DFT results

r²SCAN predicts that a neutral Si vacancy in Fe2AlSi in P4/mmm (Si-rich) has a change in net magnetisation of 5 μB. r²SCAN predicts that ZrRhIrIn in I-4m2 has a DOS(E_F) (with SOC) of 0.25 per eV per atom. r²SCAN gives In2ZnRh2 in #71 a plasma energy of 5.83 eV, an rms electron group velocity at E_F of 8.52 ×10⁵ m/s, an electrical resistivity times electron MFP of 12.8 ×10⁻¹⁶ Ω m², an ω_p,min of 4.20 eV, a largest principal plasma frequency of 6.70 eV and a product of resistivity and electron mean free path along the most favourable axis of 10.3 ×10⁻¹⁶ Ω m². r2SCAN+rVV10 gives CdNaSbS3 in #15 a bulk modulus K of 29 GPa. r²SCAN gives TaGdNaKO5 in #129 a constant-volume specific heat (Cv, 298 K) of 0.378 J/(g K). r2SCAN and HSE06 gives Cu2BaSi2O7 in #62 a max. polar LO freq. of 1035 cm⁻¹. r²SCAN gives Ca3Ni3Ga8 in Immm a reflectance at a wavelength of 450 nm of 50 %, a reflectance at a wavelength of 550 nm of 53 %, a reflectance at a wavelength of 633 nm of 56 % and a reflectance at a wavelength of 650 nm of 57 %. r²SCAN predicts that SrMgPdGa in R3m has a (ρλ)_max (worst transport axis) of 42.2 ×10⁻¹⁶ Ω m² and a spin polarization P of the electric current of -15 %. r²SCAN predicts that Ba6Ca6MgC13O39 in #146 has an electron effective mass m_n* (density of states) of 3.8 m_0, a 300 K effective density of conduction-band states N_C of 1.8e+20 cm^-3, an energy of the next conduction band above the lowest one of 0.08 eV, a hole effective mass m_p* of 19 m_0, an effective hole mass for density of states calculations of 7.9 m_0 and an effective density of states in the valence band at 300 K of 5.6e+20 cm^-3. r²SCAN gives Rh5Ca2GeSi2 in #127 a Rh–Si nearest-neighbor distance of 2.38 Å, a Rh–Ge nearest-neighbor distance of 2.71 Å and a Ca–Si nearest-neighbor distance of 2.77 Å. r2SCAN+rVV10 gives KAuPuS3 in Cmcm an electron effective mass along the a axis of 2.6 m_0 and an electron m* (∥ c) of 6.7 m_0. PET-OMat-S (machine-learned potential) gives the (110) surface of NbRhCuIn in F-43m (4.4 Å film) a surface energy of 1.37 J/m2. r²SCAN gives InNiLa3S7 in #173 a mean atomic volume of 23.6 Å^3/atom. In the lab, it shows a volume of 23.34 Å³/atom (173 K, diffraction). r2SCAN+rVV10 predicts that amorphous Y53Lu27Hf20 oxide (remark: a learned potential made the glass) has a specific heat capacity in the harmonic approximation at 100 K of 0.148 J/(g K), a specific heat capacity in the harmonic approximation at 150 K of 0.219 J/(g K), a specific heat capacity in the harmonic approximation at 200 K of 0.271 J/(g K), a specific heat capacity in the harmonic approximation at 250 K of 0.308 J/(g K), a specific heat capacity in the harmonic approximation at 300 K of 0.333 J/(g K) and a specific heat capacity in the harmonic approximation at 400 K of 0.365 J/(g K). r2SCAN+U+rVV10 gives Mn2MgBr6 in #12 a shear modulus of elasticity of 11.9 GPa, a modulus of elasticity in tension of 30.1 GPa, a Poisson ratio of 0.27, a density of 4.22 g/cm^3, a bulk modulus of elasticity of 19.3 GPa and a universal anisotropy index A^U of 2.6. r²SCAN predicts that InAu2La in #194 has a DOS(E_F) (with SOC) of 0.51 per eV per atom. r2SCAN with HSE06 band edges gives N on O's site in Sr2Sb2O2Se3 in C2/m (in the growth that favours it most) (remark: By its imaginary polar vibration the perfect crystal would distort at 0 K, and these numbers are for the undistorted form) a formation energy E_f of the defect with charge 0 for a Fermi level at the top of the valence band of 3.01 eV and a formation energy E_f of the defect with charge -1 for a Fermi level at the top of the valence band of 3.01 eV. r2SCAN+rVV10 gives a-Ge–Sb–Se (14 at.% Ge, 33 at.% Sb and 53 at.% Se) (remark: a learned potential made the glass) an average Z*(Ge) of 2.36 e, an average Z*(Sb) of 2.16 e and an average Z*(Se) of -1.98 e. r²SCAN gives Co3Mn2Si in #65 an elastic stiffness constant C44 of 161 GPa, an elastic stiffness constant C55 of 165 GPa and an elastic stiffness constant C66 of 85.5 GPa. r²SCAN gives Cr4MgS8 in #216 a Mg-site V_zz of 0.00 ×10²¹ V/m², a Cr-site V_zz of 0.38 ×10²¹ V/m², an asymmetry parameter η of the Cr EFG tensor of 0.00, a magnitude of e²qQ/h at the Cr site of 1.39 MHz and a highest ν_NQR(Cr) of 0.693 MHz. r²SCAN gives TbMgNi in Cmcm a magnitude of e²qQ/h at the Ni site of 22.9 MHz and a highest ν_NQR(Ni) of 11.8 MHz. r2SCAN+rVV10 predicts that In2Te3 in #12 has a bulk modulus K of 30 GPa. r²SCAN predicts that LaRhSb in Pnma (remark: metallic, and in good metals electrons carry most of the heat) has a B/G of 2.59, a longitudinal wave velocity of 4.17 km s⁻¹, a v_t of 2.11 km s⁻¹, a Debye-averaged speed of sound of 2.36 km s⁻¹, a Debye characteristic temperature of 246 K and a minimum lattice thermal conductivity κ_min of 0.57 W/mK. Experimentally, LaRhSb (Pnma) has a Debye temperature of 252 K (orthorhombic TiNiSi-type, calorimetric, heat capacity). HSE06 predicts that Yb2DyPrS6 in #11 (remark: 4f levels left out) has a computed E_g of 1.50 eV. r²SCAN predicts that SrSeO4 in #88 has a bulk modulus K of 77 GPa. r²SCAN gives PtCoVNb in #47 a density of states at the Fermi level of 0.63 per eV per atom. r2SCAN+rVV10 predicts that the BaLiSb (10-12) surface in #194 (terminated by LiSb over 2 Ba) has a direction-averaged surface stress (tensile positive) of 0.1 N/m. HSE06 predicts that SnFe2LaO6 in #1 has a magnitude of the largest Fe magnetic moment within atomic spheres of 3.96 μB. r²SCAN predicts that the Al2Zn2La (1 0 1) surface in #139 (terminated by a half-occupied layer of La over Al) has an outward relaxation of surface La atoms relative to the slab center of -0.17 Å. r²SCAN gives Hf4CoAu in P4/mmm a DOS(E_F) (with SOC) of 0.68 per eV per atom. r2SCAN with spin–orbit coupling gives FeCoRhGa in F-43m a spin magnetization of 1.16 T. r²SCAN predicts that Al2PdSr in #63 has a Sr-site V_zz of -6.56 ×10²¹ V/m², an asymmetry parameter η of the Sr EFG tensor of 0.93, a magnitude of e²qQ/h at the Sr site of 48.4 MHz, a highest ν_NQR(Sr) of 7.47 MHz, a Pd-site V_zz of 8.51 ×10²¹ V/m² and an asymmetry parameter η of the Pd EFG tensor of 0.24.